First-principles data

tetragonal CuMnS2 (space group I-42d); DFT (PBE); largest atomic moment 3.58 μB; magnetisation 0.62 T; size of the spin polarisation at Fermi level 100 %; lead of parallel spins over the best other order 15 meV per magnetic atom
orthorhombic CsF7KV (space group Pmmn); r2SCAN+U; calculated least direct gap 2.77 eV
B1 CNb; DFT (PBEsol); volume 11.0 Å³ per atom [observed: volume = 11.16 Å³/atom (diffraction)]
orthorhombic BaLi2Si (space group Pmmn); DFT (PBE); volume 24.7 Å³ per atom [observed: volume = 25.00 Å³/atom (diffraction)]
hexagonal B8HfSc3 (space group P6/mmm); DFT (PBEsol); elastic constant C33 415.7 GPa; elastic constant C44 216.4 GPa; highest zone-centre vibration of the computed cell 817.6 cm⁻¹; energy of mixing from HfB2 and ScB2 in the P6/mmm structure -6.544 meV/atom; Poisson's ratio (Hill average) 0.121; longitudinal speed of sound in a polycrystal 9.509 km/s
cubic antiperovskite Ca3GeO; r2SCAN meta-GGA; calculated least direct gap 0.24 eV [observed: Ca3GeO (Imma): band gap = 0.8 eV (powder, diffuse reflectance)]
rhombohedral KNi3PbS2 (space group R-3m); r2SCAN meta-GGA (remark: the magnetic order is undecided); largest atomic moment 0.40 μB; magnetisation 0.08 T; size of the spin polarisation at Fermi level 94 %; lead of parallel spins over the best other order 0.0 meV per magnetic atom
cubic AlTa (space group Pm-3m); DFT (PBEsol) (remark: doubtful); mean Fermi velocity 4.168 10⁵ m/s